DFT results

Q: What does PBEsol give for trigonal Ca$_2$Ag$_3$ in P$\bar{3}$m1?
A: The lowest zone-centre optic mode frequency (negative when imaginary) is 67.05 cm^-1.

Q: What does r2SCAN give for a neutral vacant Sn site (next to 3 Sb and 3 Se) in triclinic ordered Sn$_3$SbTe$_{0.5}$Se$_{1.5}$ in P$\bar{1}$ (36-atom cell) (remark: doubtful: the cells may differ in a second way, such as a distortion that only some of them made, so their differences needn't come from the stated change)?
A: The average outward displacement of the defect's nearest neighbors is 0.128 Å and the largest atomic shift in the host crystal is 0.438 Å.

Task: estimate the r2SCAN result for InGaO3 in R-3.
Answer: Fröhlich polaron binding energy E$_p$ (hole) 290 meV and binding energy E$_b$ of the Frohlich electron polaron 73 meV

Task: estimate the HSE06+D3 result for NbS3-I in P-1.
Answer: theoretical VBM–CBM gap 1.17 eV
Measurements on it find a band gap of 1.0 eV (photoconduction edge).

Q: What does r2SCAN+rVV10 give for cubic TiRu (110)/cubic ZnTe (110)?
A: The minimum interfacial distance is 2.52 Å and the interface dipole Δ is 0.927 eV.

Q: What does rVV10 give for a 2D slab of rhombohedral Sn$_3$S$_4$Se$_2$ in R3 (2 layers)?
A: The cleaving energy is 0.38 J/m².

Q: What does r2SCAN + spin-orbit coupling give for tetragonal Ag$_2$HgSiTe$_4$ in I$\bar{4}$2m (remark: The undoped crystal's own electrons and holes change the coefficient by 10 μV/K or more up to 10¹⁸ per cm³ at 300 K, up to 10¹⁹ at 600 K and up to 10²⁰ at 900 K, and the second set's often at heavier doping and lower temperature too. Those values, of which some even have their sign reversed, hang on the gap, and on giving electrons and holes the same relaxation time. r2SCAN usually makes a gap too narrow. HSE06 gives these bands a gap of 0.48 eV)?
A: The intrinsic S at 300 K is -141 μV/K, the intrinsic S at 600 K is -133 μV/K and the intrinsic S at 900 K is -121 μV/K.

Q: What does r2SCAN+U+rVV10 give for spinel Cu$_2$GeO$_4$ in I4$_1$/amd?
A: The theoretical VBM–CBM gap is 2.38 eV.

Q: What does HSE06 give for monoclinic Bi$_3$ScS$_6$ in P2$_1$/m?
A: The theoretical minimum direct energy gap is 1.77 eV, the theoretical fundamental gap including spin–orbit effects is 1.07 eV and the theoretical direct band gap with SOC is 1.29 eV.

Q: What does r2SCAN give for monoclinic La$_4$Sn$_2$P in C2/m?
A: The total m$_s$ (with SOC) is 1.58 μB per formula unit.

Q: What does r2SCAN+rVV10 give for tetragonal BiCu$_2$AlSe$_4$ in I$\bar{4}$2m?
A: The main component V$_{zz}$ of the EFG tensor at Se is -8.77 ×10²¹ V/m² and the η$_Q$(Se) is 0.96.

Task: estimate the r2SCAN result for hexagonal BaPdO$_3$ in P6$_3$cm.
Answer: ΔE$_{hull}$ 0.0 meV per atom, energy of cohesion 4.60 eV atom⁻¹ and density 6.44 g/cm3

Task: estimate the r2SCAN result for orthorhombic La$_{10}$ZnSi$_5$ in Fmm2.
Answer: density 5.81 g/cm3

Q: What does HSE06 give for SrMgAu2In2 in P-3m1?
A: The mean atomic volume is 24.5 Å^3/atom.

Q: What does r2SCAN + spin-orbit coupling give for holes in the valence band of hexagonal Ga$_2$P$_3$O$_9$F$_3$ in P6$_3$/m (remark: The holes are so heavy that they may hop rather than move in bands, which the calculation assumes)?
A: The absolute Seebeck coefficient S(T = 300 K) at doping level N = 1e+18 cm⁻³ is 806 μV/K, the absolute Seebeck coefficient S(T = 300 K) at doping level N = 1e+19 cm⁻³ is 608 μV/K, the absolute Seebeck coefficient S(T = 300 K) at doping level N = 1e+20 cm⁻³ is 410 μV/K and the absolute Seebeck coefficient S(T = 300 K) at doping level N = 1e+21 cm⁻³ is 212 μV/K.

Task: estimate the r2SCAN result for tetragonal HfPd$_6$Zn in P4/mmm.
Answer: occupation n_5d per Hf atom 2.7, barycentre of the filled part of the Hf 5d band referenced to the Fermi energy -3.05 eV, occupation n_4d per Pd atom 9.3, barycentre of the filled part of the Pd 4d band referenced to the Fermi energy -2.75 eV, occupation n_3d per Zn atom 10 and barycentre of the filled part of the Zn 3d band referenced to the Fermi energy -6.91 eV